Computed values

According to r2SCAN+D3(BJ), MgSnN2 (I-42d) has a calculated smallest direct gap of 1.502 eV. When MgSnN2 (alloy, Fm-3m) is measured, the band gap is 2.3 eV.